Within LDA, ordered MoTaS1.5Te2.5 (P3m1) is found to have a density of states within about 0.4 eV of the Fermi level of 0.485 states/eV per atom and a largest spin moment on one atom of 0.000 μB.

Within r2SCAN, TiW2AlC2 (P63/mmc) is found to have a density of states within about 0.4 eV of the Fermi level of 0.407 states/eV per atom.

Nb14WFe (P4/mmm) was studied in HISS, where its density of states within about 0.4 eV of the Fermi level equals 0.927 states/eV per atom.

Within r2SCAN, Sc2CrMnCSi2 (Cm) (remark: doubtful) is found to have a density of states within about 0.4 eV of the Fermi level of 0.408 states/eV per atom, a spin polarisation near the Fermi level of -6.66 % and a largest spin moment on one atom of 2.193 μB.

Within HSE06, Ru incorporated on the Fe sublattice in ScMnFe4 (F-43m) (on 1 of 16 sublattice sites) is found to have a density of states within about 0.4 eV of the Fermi level of 0.626 states/eV per atom, a spin polarisation near the Fermi level of -53.32 %, a net spin moment of the cell of 56.39 μB and a largest spin moment on one atom of 4.226 μB.

Within LDA, Zn substituting for Au in L12 AuCu3 (Pm-3m) (1 in 8) is found to have a density of states within about 0.4 eV of the Fermi level of 0.297 states/eV per atom.

Ta2Nb2MoP5 (P-6m2) (P-6m2-type order, 0% pairs of dissimilar atoms) was studied in PBEsol, where its density of states within about 0.4 eV of the Fermi level equals 0.303 states/eV per atom and its energy relative to the P-6m2 order with 13% unlike pairs equals -2.748 meV/atom.

Sc4ZrNi2Bi (Fmmm) was studied in HSE06, where its density of states within about 0.4 eV of the Fermi level equals 0.616 states/eV per atom.

VMoP2 (Pmm2) (periodic 3/3 multilayer) was studied in r2SCAN, where its density of states within about 0.4 eV of the Fermi level equals 0.491 states/eV per atom.

Within PBEsol, ordered Nb2WSi1.5Ge0.5 (Cm) is found to have a density of states within about 0.4 eV of the Fermi level of 0.597 states/eV per atom and an energy relative to the Amm2 order of 0.924 meV/atom.

Within PBEsol, ordered Hf0.5Ti0.5Pt5 (C2/m) is found to have a density of states within about 0.4 eV of the Fermi level of 0.769 states/eV per atom.

MnCu4In (P63mc) was studied in optPBE-vdW, where its density of states within about 0.4 eV of the Fermi level equals 0.401 states/eV per atom, its spin polarisation near the Fermi level equals -12.69 % and its largest spin moment on one atom equals 3.785 μB. Experimentally, MnCu4In (P63mc) has an ordered moment of 4.5 μB (for Mn, at 22 K, by neutron diffraction).

Within r2SCAN, RuCo5Cu2 (P-6m2) is found to have a density of states within about 0.4 eV of the Fermi level of 0.766 states/eV per atom, a spin polarisation near the Fermi level of -49.02 % and a largest spin moment on one atom of 1.975 μB.

Hf incorporated on the Sr sublattice (14-fold site) in Sr5Al6 (P-6m2) (on 1 of 20 sublattice sites) was studied in LDA, where its density of states within about 0.4 eV of the Fermi level equals 0.587 states/eV per atom.

Ag2Sn2Te3 (P21/c) was studied in BEEF-vdW, where its density of states within about 0.4 eV of the Fermi level equals 0.259 states/eV per atom.

Within r2SCAN+rVV10, a neutral Pd antisite on the W site in WPd2 (Immm) (27-atom host supercell) is found to have a density of states within about 0.4 eV of the Fermi level of 0.616 states/eV per atom.

Within HSE06, a neutral Nb antisite on the Ni site (site 1 of 2) in NbNi2 (P63/mmc) (36-atom host supercell) is found to have a density of states within about 0.4 eV of the Fermi level of 0.899 states/eV per atom.

Within HSE06, Pt incorporated on the Ag sublattice (site 2 of 3) in Ag5Cu4 (C2/m) (on 1 of 20 sublattice sites) is found to have a density of states within about 0.4 eV of the Fermi level of 0.248 states/eV per atom.

Within HSE06, Ba3Mg4O7 (Immm) is found to have a density of states within about 0.4 eV of the Fermi level of 0.076 states/eV per atom.

Within r2SCAN+rVV10, Hf3Zr3FeSe2 (P31m) (periodic 2/2 multilayer) is found to have a density of states within about 0.4 eV of the Fermi level of 0.625 states/eV per atom.

Within MS-PBEl, ScHf3Al8 (P3m1) is found to have a density of states within about 0.4 eV of the Fermi level of 0.400 states/eV per atom.

Within r2SCAN, Y5ScNi2Zn4 (C2/m) (biaxially strained by +3% in the (001) plane, cell otherwise fixed) is found to have a density of states within about 0.4 eV of the Fermi level of 0.670 states/eV per atom, an energy relative to the unstrained cell of 18.61 meV/atom and a mean in-plane stress, positive in tension of 4.492 GPa.

Within SG4, Cu2HgGeSe2Te2 (Fmm2) is found to have a density of states within about 0.4 eV of the Fermi level of 0.169 states/eV per atom.

TaTiCo2Pt2Al2 (P2/m) (periodic 2/2 multilayer) was studied in r2SCAN, where its density of states within about 0.4 eV of the Fermi level equals 0.709 states/eV per atom.